Within r2SCAN+rVV10, amorphous Nb53Si24Ti23 oxide (remark: a learned potential made the glass) is found to have a density of 3.757 g/cm³, a Young's modulus of 81.236 GPa, a mean coordination of the cations of 5.077, a mean bond length of 1.873 Å and a formation energy of -2.948 eV/atom. Within r2SCAN, TiTa3C (No. 31) is found to have a density of 12.96 g/cm³, an energy above competing phases of 85 meV/atom, a cohesive energy of 7.59 eV/atom and a states at Fermi level of 0.86 per eV per atom. V2AgAl (No. 129) was studied in r2SCAN, where its density equals 6.50 g/cm³, its cohesive energy equals 4.12 eV/atom and its states at Fermi level equals 0.44 per eV per atom. Fe2Co3Ge (No. 164) was studied in r2SCAN, where its density equals 8.61 g/cm³, its energy above competing phases equals 5 meV/atom, its cohesive energy equals 4.77 eV/atom and its states at Fermi level equals 0.17 per eV per atom. YGa (No. 63) was studied in r2SCAN, where its density equals 5.510 g/cm³, its mean distance to the nearest neighbour equals 2.827 Å, its lattice constant a equals 4.340 Å, its lattice constant b equals 10.84 Å, its lattice constant c equals 4.066 Å and its mean distance from the Ga site to its 9 nearest neighbours equals 2.985 Å. Experiment gives it a = 4.302, b = 10.86, c = 4.073 Å (on the paper's own axes). Within r2SCAN, Y6O6(CN2)2Te (No. 164) is found to have a density of 4.79 g/cm³, an energy above competing phases of 36 meV/atom and a cohesive energy of 6.72 eV/atom. Within r2SCAN, YCuSeS (P3m1) is found to have a density of 5.02 g/cm³, an energy above competing phases of 2 meV/atom and a cohesive energy of 4.89 eV/atom. Within r2SCAN, L12 Fe3Pt (biaxial ε∥ = -2.4%, (110) plane) is found to have a density of 11.55 g/cm³, a mean distance to the nearest neighbour of 2.584 Å, a shortest distance from Pt to its first shell of neighbours of 2.584 Å, a longest distance from Pt to its first shell of neighbours of 2.760 Å and a strain normal to the (110) plane of 4.236 %. TaAl (No. 166) was studied in r2SCAN, where its density equals 10.64 g/cm³, its energy above competing phases equals 37 meV/atom, its cohesive energy equals 6.07 eV/atom and its states at Fermi level equals 0.64 per eV per atom. LuSc7Cr8Te8O48 (No. 2) was studied in r2SCAN+U, where its density equals 5.51 g/cm³ and its energy above competing phases equals 19 meV/atom. Within r2SCAN, Co2In2Si3 (R-3m) is found to have a density of 6.39 g/cm³, an energy above competing phases of 171 meV/atom, a cohesive energy of 4.17 eV/atom and a states at Fermi level of 0.39 per eV per atom. CaMgPt2P2 (P-3m1) was studied in r2SCAN, where its density equals 7.72 g/cm³, its energy above competing phases equals 87 meV/atom, its cohesive energy equals 4.65 eV/atom and its states at Fermi level equals 0.54 per eV per atom. Within r2SCAN, Mg5ZnO6 (No. 157) is found to have a density of 3.325 g/cm³, a mean distance to the nearest neighbour of 1.966 Å, a lattice constant a of 5.665 Å, a lattice constant c of 5.083 Å, a mean distance from Zn to its 4 nearest neighbours of 1.989 Å and a mean distance from Mg to its 4 nearest neighbours of 1.969 Å. Within r2SCAN, cubic perovskite SrSiO3 is found to have a density of 5.55 g/cm³, an energy above competing phases of 278 meV/atom and a cohesive energy of 5.99 eV/atom. In the lab, SrSiO3 (monoclinic, C2/c) shows a density of 3.65 g/cm³. Within r2SCAN+rVV10, Rb2CeP2S7 (No. 5) is found to have a density of 2.97 g/cm³. Within r2SCAN, amorphous Co77Ta16B7 (remark: a learned potential made the glass) is found to have a density of 10.8 g/cm³. Within r2SCAN+rVV10, KHgP (P63/mmc) is found to have a density of 5.57 g/cm³, an energy above competing phases of 33 meV/atom, a cohesive energy of 2.13 eV/atom and a states at Fermi level of 0.02 per eV per atom. DyAgO2 (R-3m) was studied in r2SCAN, where its density equals 7.62 g/cm³ and its energy above competing phases equals 1 meV/atom. Within r2SCAN+rVV10, amorphous Al64Si26Sr10 oxide (remark: a learned potential made the glass) is found to have a density of 3.005 g/cm³, a Young's modulus of 105.141 GPa, a mean coordination of the cations of 4.584, a mean bond length of 1.886 Å and a formation energy of -3.170 eV/atom. Mn2PtAl (Cmcm) was studied in r2SCAN, where its density equals 9.60 g/cm³, its energy above competing phases equals -3 meV/atom, its cohesive energy equals 4.57 eV/atom and its states at Fermi level equals 0.44 per eV per atom. Sr4Cu3Mn2O4Se4 (No. 72) was studied in r2SCAN, where its density equals 5.83 g/cm³, its energy above competing phases equals 38 meV/atom, its cohesive energy equals 4.60 eV/atom and its states at Fermi level equals 0.06 per eV per atom. Within r2SCAN, CrVSiO5 (No. 15) is found to have a density of 4.00 g/cm³, an energy above competing phases of 6 meV/atom and a cohesive energy of 6.10 eV/atom. Within r2SCAN+rVV10, non-crystalline indium tin gallium oxide (Sn/(In+Sn+Ga) = 0.32, Ga/(In+Sn+Ga) = 0.31) (remark: a learned potential made the glass) is found to have a density of 6.292 g/cm³, a Young's modulus of 114.993 GPa, a mean coordination of the cations of 5.384, a mean bond length of 2.057 Å and a formation energy of -1.832 eV/atom. Within r2SCAN+U, La3MoO7 (No. 31) is found to have a density of 6.33 g/cm³.